Cu₂CrGaO₄ (C2/m, #12), Ni_{Cu}, on 1 of 8 sublattice sites; r2SCAN; lattice constant a 5.103 Å; lattice constant b 2.970 Å; lattice constant c 11.43 Å; mean distance from the doped site to its 2 nearest neighbours 1.855 Å; change in volume per atom -0.270 %
InBr (Cmcm, #63); SCAN; lattice constant a 4.542 Å; lattice constant b 12.482 Å; lattice constant c 4.590 Å [lab value: a = 4.46, b = 12.39, c = 4.73 Å (diffraction, on the paper's own axes)]
BaCa₂P₂ (P3̄m1, #164), ε_[112̄0] = -1.5%, uniaxial; r2SCAN; lattice constant a 4.767 Å; lattice constant c 7.891 Å; density 3.018 g/cm³; mean distance to the nearest neighbour 2.964 Å; shortest distance from Ba to its first shell of neighbours 3.402 Å; longest distance from Ba to its first shell of neighbours 3.450 Å
Fe₃Ni₃Sb₂As (P6̄, #174); r2SCAN (remark: not the ground state); lattice constant a 6.179 Å; lattice constant c 4.029 Å; density 8.252 g/cm³; mean distance to the nearest neighbour 2.411 Å
Mn₄CoNi₁₅ (P4/mmm, #123); PBEsol; lattice constant a 3.500 Å; lattice constant c 17.49 Å; density 8.981 g/cm³; mean distance to the nearest neighbour 2.463 Å
LaCo₁₂B₆ (R3̄m, #166); PBEsol; lattice constant a 9.342 Å; lattice constant c 7.352 Å; density 8.166 g/cm³; mean distance to the nearest neighbour 2.090 Å [lab value: a = 9.499, c = 7.489 Å (SrNi12B6 type, 200 K)]
Mg₄Ag₃In (P4/mmm, #123), Ga_{In}, on 1 of 4 sublattice sites; r2SCAN; lattice constant a 4.655 Å; lattice constant c 6.949 Å; mean distance from the doped site to its 14 nearest neighbours 3.100 Å; change in volume per atom -1.214 %
V3B4 (Immm), -3% uniaxial strain along [001]; r2SCAN; lattice constant a 2.978 Å; lattice constant b 3.055 Å; lattice constant c 12.77 Å; density 5.606 g/cm³; mean distance to the nearest neighbour 1.929 Å; shortest distance from B to its first shell of neighbours 1.685 Å [lab value: V3B4 (Immm): a = 2.986, b = 3.03, c = 13.18 Å (diffraction, on the paper's own axes); unstrained V3B4 (D7b, orthorhombic, Immm): density = 5.44 g/cm³ (calculated from the unit cell)]